formula; symmetry; system; method; remark; result; lab value
LaCrAsO; P4/nmm, tetragonal; -; DFT-PBEsol; -; intrinsic resistivity at 300 K 91.0 micro-ohm cm; resistivity 3800 μΩ cm (polycrystal, 300 K, four-probe)
C6H16O4P2; P-1, triclinic; -; DFT (LDA); -; electron band mass 1.06 mₑ; -
KAuCl4; P21/c; -; DFT-HSE06; -; "calculated direct band gap 2.56 eV; calculated SOC-corrected band gap 2.59 eV; calculated E_g^dir (with SOC) 2.59 eV"; -
intermetallic Fe9Co2Pd; P4/mmm, tetragonal; -; DFT-HSE06; -; calculated E_gap 0.00 eV; -
antiperovskite Y3InC; -; -; DFT-r2SCAN; -; "average atomic basin volume of yttrium from Bader analysis 17.4 Å³; average atomic basin volume of indium from Bader analysis 47.1 Å³; average atomic basin volume of carbon from Bader analysis 19.9 Å³"; -
CoTi2S4 (cobalt titanium sulfide); C2/m, monoclinic; -; DFT-r2SCAN; -; net magnetization 0.00 μB per atom; -
Cs2AgNbS4 (cesium silver niobium sulfide); Fddd, orthorhombic; temp. 300 K; r2SCAN+rVV10; -; "frequency below which phonons contribute 50% of κ_L 25 cm-1; frequency below which phonons contribute 90% of κ_L 111 cm-1"; -
orthorhombic NiGe; -; neutral vacant Ni site (Va_Ni), Ni-rich regime; DFT-r2SCAN; -; ΔE_f 1.30 eV; -
calcite-type FeCO3; -; -; vdW-DF2; in its own antiferromagnetic order; net magnetization 0.00 μB per atom; -
La5Al2Te2 (lanthanum aluminum telluride); Cmce, orthorhombic; -; r2SCAN+rVV10; -; "La-5d N(E_F) per eV per La atom 0.93; La-4f N(E_F) per eV per La atom 0.071; Al-3p N(E_F) per eV per Al atom 0.23; Te-5s N(E_F) per eV per Te atom 0.007; Te-5p N(E_F) per eV per Te atom 0.065"; -
CsAs2Se4; P-1, triclinic; -; r2SCAN+rVV10 shifted to the HSE06 gap; -; "calculated absorption onset relative to the band gap 0.20 eV; E_onset (direct absorption, α = 10/μm) 2.26 eV; direct-transition absorption coefficient α(589 nm) 0.00 per μm; theoretical maximum power conversion efficiency of a 0.5 μm thick solar cell from direct absorption 17.6 %"; -
Mg3In2Cl8 (magnesium indium chloride); P63/mmc, hexagonal; -; r2SCAN+rVV10; -; K_0 26 GPa; -
FrGdS4 (francium gadolinium sulfide); P4/nbm, tetragonal; -; r2SCAN+rVV10; -; spacing between the uppermost valence band and the next one of like spin 0.66 eV; -
intermetallic TiPd2Pt; Cmcm, orthorhombic; -; DFT-r2SCAN; -; worst-axis resistivity scaling figure of merit ρ_0 × λ 48.0 ×10⁻¹⁶ Ω m²; -
AgCu6; Immm; (010) surface, 8.7 Å film; DFT-r2SCAN; -; E_vac − E_F 4.42 eV; -
NiTiSnS3; P21/m; -; DFT-r2SCAN; -; "elastic shear modulus 18.9 GPa; Young's modulus (Y) 48.0 GPa; Poisson's ratio (μ) 0.27; mass per unit volume 4.68 g cm⁻³; bulk modulus 25.1 GPa; universal anisotropy index A^U 6.7"; -